DFT results

crystal, symmetry, system, method, remark, result, experiment
V2AlC(0001) deposited on SnWO4(010), -, -, r²SCAN+rVV10, -, shortest distance across 2.54 Å; interface dipole 0.85 eV, -
RaIn2Po4, I422, -, r²SCAN+SOC, -, valence spin splitting 1 meV; valence spin splitting coefficient α 0.12 eV Å; conduction spin splitting 2 meV; conduction spin splitting coefficient α 0.17 eV Å, -
tetragonal FeRh2Zn, P4/mmm, -, r2SCAN, -, formation energy -0.35 eV/atom, -
(1 2 1)-oriented andalusite-type Al2GeO5 surface, -, "top layer Al (out of AlO), then 2 O (out of Al2Ge2O7), Al, O, Al2Ge2O5 (out of Al2Ge2O7), O (out of AlO) and O", r2SCAN, -, outer atoms move out from slab middle (Al) -0.43 Å, -
cubic MgO2, Pa-3, "F-on-O substitution (FO), chemical potentials set by the host's decomposition products", r²SCAN with HSE06 band edges, further charges may be stable, formation energy with Fermi level at valence band top (charge -1) 3.69 eV, -
rhombohedral ScNiRu2Ga4, R-3m, -, r2SCAN, -, interband ε2 (0.5 eV) 76; interband ε2 (0.75 eV) 43; interband ε2 (1 eV) 35; interband ε2 (1.25 eV) 30; interband ε2 (1.5 eV) 30; interband ε2 (2 eV) 21, -
hexagonal Hf2CP, P63/mmc, -, r2SCAN, -, highest phonon frequency 568 cm-1; mean phonon frequency 277 cm-1; Debye temperature of the mean phonon frequency 532 K; widest phonon gap 119 cm-1; zero point energy 51.5 meV/atom; isochoric specific heat at 298 K 0.209 J/(g K), -
monoclinic MoTlOI4, C2, -, r2SCAN, not the ground state, magnetic moment 0.14 μB/atom, -
orthorhombic SiNF, Pmn21, -, r²SCAN+rVV10, -, calculated non-polar reference's band gap 3.72 eV, -
rhombohedral Ba3Ni7Al2, R-3m, -, r2SCAN, -, states at the Fermi level 0.57 per eV per atom, -
orthorhombic Sr4Pt3Si, Pmm2, -, r2SCAN, "metallic, and in good metals electrons carry most of the heat", bulk over shear modulus 2.41; longitudinal sound speed 3.23 km/s; transverse sound speed 1.67 km/s; mean sound speed 1.87 km/s; Debye temperature 184 K; minimum lattice thermal conductivity 0.40 W/(m K), -
monoclinic CaZn2Te3, Cc, -, r²SCAN+rVV10, -, lattice thermal conductivity along a at 300 K by the Boltzmann equation in r2SCAN 0.81 W/(m K); lattice thermal conductivity along b at 300 K by the Boltzmann equation in r2SCAN 0.90 W/(m K); lattice thermal conductivity along c at 300 K by the Boltzmann equation in r2SCAN 0.77 W/(m K); free path beyond which half of the heat is carried at 300 K by the Boltzmann equation in r2SCAN 4.6 nm; mean lattice thermal conductivity with one isotope of each element at 300 K by the Boltzmann equation in r2SCAN 0.82 W/(m K); share of the heat-carrying phonons' scattering that is by four-phonon collisions at 300 K by the Boltzmann equation in r2SCAN 18.0 %, -
triclinic Li2Ag4P6O18·2H2O, P-1, -, r2SCAN, -, shear modulus 15.4 GPa; Young's modulus 41.6 GPa; Poisson ratio 0.35; density 3.68 g/cm³; hydrostatic bulk modulus 44.9 GPa; universal anisotropy index 0.90, -
monoclinic MnSiO3, C2/c, -, r²SCAN+U, has imaginary modes, most imaginary phonon frequency -38 cm-1; highest phonon frequency 1097 cm-1; highest longitudinal phonon frequency at gamma 1097 cm-1, -
hexagonal WO3, P6/mmm, -, HSE06, -, calculated least direct gap 2.52 eV, "WO3 (P21/c): smallest direct gap = 3.5 eV (direct optical gap, photoelectrochemical)"
Sr2GeAsN, P21/m, -, r2SCAN, without LO-TO splitting, highest zone-center phonon 661 cm-1, -
C16H12N2O2, P-1, -, r²SCAN+rVV10, -, highest phonon frequency 3227 cm-1; mean phonon frequency 1135 cm-1; Debye temperature of the mean phonon frequency 2176 K; widest phonon gap 1438 cm-1; zero point energy 211.0 meV/atom; isochoric specific heat at 298 K 1.05 J/(g K), -
NiAuGa4, P4/mmm, "(101) surface, slab: large", RPBE, relaxed again to a volume 8% larger than its try's, adsorption energy of H by RPBE -0.03 eV; adsorption energy of CO by RPBE -0.86 eV; adsorption energy of H less that of CO by RPBE 0.84 eV, -
monoclinic Ca4Ir8As7, P21/m, -, r2SCAN, -, formation energy -0.73 eV/atom, -
cavoite (CaV3O7), -, -, r²SCAN+U, -, vibrational free energy (50 K) 75 meV/atom; vibrational free energy (100 K) 73 meV/atom; vibrational free energy (200 K) 65 meV/atom; vibrational free energy (298 K) 50 meV/atom; vibrational free energy (600 K) -30 meV/atom; vibrational free energy (1000 K) -190 meV/atom, -
B2 CoGa, Pm-3m, +1% (111) biaxial strain, WC, -, calculated band gap 0.00 eV, -
orthorhombic SrCaMgAsP, Cmc21, -, HSE06+SOC, -, "undoped Seebeck coefficient (a, 900 K) -778 μV/K; undoped Seebeck coefficient (b, 900 K) -485 μV/K; undoped Seebeck coefficient (c, 900 K) 358 μV/K", -
Ti2Ga, P63/mmc, -, r2SCAN, -, formation energy -0.46 eV/atom, "formation enthalpy = -117 kJ/mol, or -0.4042 eV/atom (powder, 298 K, direct synthesis calorimetry)"
tetragonal Zr2MnZn, P4/mmm, -, r2SCAN, "metallic, and in good metals electrons carry most of the heat", bulk over shear modulus 2.27; longitudinal sound speed 4.67 km/s; transverse sound speed 2.46 km/s; mean sound speed 2.75 km/s; Debye temperature 309 K; minimum lattice thermal conductivity 0.76 W/(m K), -
orthorhombic AsS, Pbcn, self-trapped electron polaron, r²SCAN+rVV10, no self-trapped carrier was found, trapping energy 0.00 eV, -
orthorhombic Ca3Pd, Pnma, -, r2SCAN, -, resistivity rise at 300 K 0.35 % per K; resistivity at 77 K 5.4 μΩ cm; resistivity of 8nm wire along best of three axes at 300 K 54 μΩ cm; current weighted mean free path at 300 K 11 nm; Drude lifetime at 300 K 26 fs; electronic thermal conductivity by Wiedemann Franz at 300 K 28 W/(m K), -
rhombohedral Cu6AuZn12, R-3, -, r2SCAN, -, resistivity times mean free path along worst axis 9.43 ×10⁻¹⁶ Ω m², -
orthorhombic SrAlON, Pca21, -, r2SCAN, -, highest polar longitudinal frequency 851 cm-1, -
tetragonal LiInMn4Rh6, I4/mmm, -, optB88-vdW, doubtful: it includes the strain energy of another functional's geometry, energy of mixing from InMn2Rh3 and LiMn2Rh3 in the P4/mmm structure -26.19 meV/atom, -
PrRhIn, P-62m, (10-10) surface, r2SCAN, -, work function 2.93 eV, -
monoclinic BaBi2B4O10, P21/c, -, r2SCAN, -, field gradient Vzz (Ba) 5.81 ×10²¹ V/m²; field gradient's asymmetry (Ba) 0.97; quadrupole coupling size (Ba) 33.2 MHz; highest NQR line (Ba) 19.0 MHz, -
rhombohedral CdS, R3m, -, vdW-DF2, -, calculated band gap 0.96 eV, "CdS (phase not stated): band gap = 2.43 eV (298 K, direct, bulk value)"